Computed values

NbULiO6 in P21/c / r2SCAN / isochoric molar heat capacity at 50 K 27.9 J/(mol K) / isochoric molar heat capacity at 100 K 76.5 J/(mol K) / isochoric molar heat capacity at 200 K 140.4 J/(mol K) / isochoric molar heat capacity at 298 K 172.8 J/(mol K) / isochoric molar heat capacity at 600 K 207.0 J/(mol K) / isochoric molar heat capacity at 1000 K 217.8 J/(mol K)
Rb3SnBiSb2 in Cm / r2SCAN+rVV10 / hull distance 28 meV per atom / energy of cohesion 2.47 eV atom⁻¹ / D(EF) 0.03 per eV per atom / unenhanced Sommerfeld coefficient γ 0.49 mJ/(mol K²) / crystal density 4.76 g/cm3 / heat of formation with spin-orbit effects included -0.456 eV atom⁻¹
Hf4CAs2N in P-3m1 / r2SCAN / hull distance 95 meV per atom / energy of cohesion 6.71 eV atom⁻¹ / D(EF) 0.32 per eV per atom / unenhanced Sommerfeld coefficient γ 6.08 mJ/(mol K²) / crystal density 11.89 g/cm3 / heat of formation with spin-orbit effects included -1.263 eV atom⁻¹
Co2LaSrN2 in P-4m2 / PBEsol+DMFT / Sommerfeld coefficient γ 42.048 mJ/(mol K²)
Ir5PdAl6 in Cmmm / r2SCAN / hull distance 32 meV per atom / energy of cohesion 6.09 eV atom⁻¹ / D(EF) 0.29 per eV per atom / unenhanced Sommerfeld coefficient γ 8.3 mJ/(mol K²) / crystal density 12.55 g/cm3 / heat of formation with spin-orbit effects included -0.962 eV atom⁻¹
full-Heusler SnNbNi2 / PBEsol+Gutzwiller / m*/m_band (Gutzwiller approximation) 1.05 / T-linear electronic heat capacity coefficient per formula unit within the Gutzwiller approximation (GA) 3.7 mJ/(mol K²) / RMS local magnetic moment along one axis on the most magnetic site (Gutzwiller approximation) 1.65 μB [lab value: Sommerfeld coefficient = 4 mJ/(mol K²)]
SnZr3O8 in Immm / r2SCAN / linear CTE α_avg (300 K) 2.942 10⁻⁶/K / average Grüneisen parameter at 300 K 0.735 / molar heat capacity at constant pressure and 300 K 230.2 J/(mol K) / entropy at 298.15 K 221.2 J/(mol K)
LiHgN in F-43m / r2SCAN / hull distance 615 meV per atom / energy of cohesion 1.94 eV atom⁻¹ / D(EF) 0.05 per eV per atom / unenhanced Sommerfeld coefficient γ 0.33 mJ/(mol K²) / crystal density 9.10 g/cm3 / heat of formation with spin-orbit effects included 0.320 eV atom⁻¹
Y2TiMoCSi2 in Cm, Cm order with 100% unlike pairs / PBEsol+DMFT / Sommerfeld coefficient γ 10.675 mJ/(mol K²)
Pt6Pd2La2P in Amm2 / r2SCAN / hull distance 0.0 meV per atom / energy of cohesion 5.84 eV atom⁻¹ / D(EF) 0.42 per eV per atom / unenhanced Sommerfeld coefficient γ 10.9 mJ/(mol K²) / crystal density 13.71 g/cm3 / heat of formation with spin-orbit effects included -0.943 eV atom⁻¹
PtCaGe2Te6 in R-3m / r2SCAN+rVV10, harmonic, at constant volume / harmonic heat capacity CV at 298 K (r2SCAN) 243 J/(mol K)
RbKPaO4 in I4mm / r2SCAN / hull distance 99 meV per atom / energy of cohesion 5.42 eV atom⁻¹ / D(EF) 0.22 per eV per atom / unenhanced Sommerfeld coefficient γ 3.64 mJ/(mol K²) / crystal density 5.21 g/cm3 / heat of formation with spin-orbit effects included -2.702 eV atom⁻¹
Zr3AgN in Cmcm / r2SCAN / hull distance 0.0 meV per atom / energy of cohesion 5.83 eV atom⁻¹ / D(EF) 0.66 per eV per atom / unenhanced Sommerfeld coefficient γ 7.80 mJ/(mol K²) / crystal density 7.42 g/cm3
Pd2PtGe in P4/mmm / r2SCAN / hull distance 82 meV per atom / energy of cohesion 4.76 eV atom⁻¹ / D(EF) 0.25 per eV per atom / unenhanced Sommerfeld coefficient γ 2.40 mJ/(mol K²) / crystal density 13.39 g/cm3 / heat of formation with spin-orbit effects included -0.310 eV atom⁻¹
Ru2Zr3 in P4/mmm / r2SCAN / hull distance 12 meV per atom / energy of cohesion 6.50 eV atom⁻¹ / D(EF) 0.38 per eV per atom / unenhanced Sommerfeld coefficient γ 4.55 mJ/(mol K²) / crystal density 8.58 g/cm3
Al3PtCo2, (110)-oriented film, about 8 Å thick (on the ordered crystal's own axes), with Ga for the outermost Al / PBEsol+DMFT / Sommerfeld coefficient γ 19.944 mJ/(mol K²)
MgLa3N3 in P4/mmm / r2SCAN / hull distance 61 meV per atom / energy of cohesion 5.23 eV atom⁻¹ / D(EF) 0.41 per eV per atom / unenhanced Sommerfeld coefficient γ 6.72 mJ/(mol K²) / crystal density 5.94 g/cm3
Mg3Rh4Sn4 in Immm / r2SCAN / hull distance 114 meV per atom / energy of cohesion 4.05 eV atom⁻¹ / D(EF) 0.50 per eV per atom / unenhanced Sommerfeld coefficient γ 13.0 mJ/(mol K²) / crystal density 7.88 g/cm3 / heat of formation with spin-orbit effects included -0.413 eV atom⁻¹
HfFe2Si2(010) slab in Pbcm, 3.5 Å film / PBEsol+DMFT / Sommerfeld coefficient γ 29.725 mJ/(mol K²)
chalcopyrite-type LiPN2 / PBEsol / min. optical phonon freq. at Γ (imag. as negative) 317.7 cm⁻¹ / linear CTE α_avg (300 K) 6.864 10⁻⁶/K / average Grüneisen parameter at 300 K 1.108 / molar heat capacity at constant pressure and 300 K 58.44 J/(mol K) / entropy at 298.15 K 39.992 J/(mol K)
PtIr2Zr in P4/mmm / r2SCAN / hull distance 9 meV per atom / energy of cohesion 7.30 eV atom⁻¹ / D(EF) 0.42 per eV per atom / unenhanced Sommerfeld coefficient γ 3.96 mJ/(mol K²) / crystal density 17.78 g/cm3 / heat of formation with spin-orbit effects included -0.884 eV atom⁻¹
Y3Se2 in R-3m / r2SCAN+rVV10 / hull distance 0.0 meV per atom / energy of cohesion 5.33 eV atom⁻¹ / D(EF) 0.49 per eV per atom / unenhanced Sommerfeld coefficient γ 5.75 mJ/(mol K²) / crystal density 5.37 g/cm3
BaRh2Ga in R-3m / PBEsol+DMFT / Sommerfeld coefficient γ 9.304 mJ/(mol K²)
IrRuTaSc in F-43m / r2SCAN / hull distance 88 meV per atom / energy of cohesion 7.05 eV atom⁻¹ / D(EF) 0.64 per eV per atom / unenhanced Sommerfeld coefficient γ 6.04 mJ/(mol K²) / crystal density 13.37 g/cm3 / heat of formation with spin-orbit effects included -0.702 eV atom⁻¹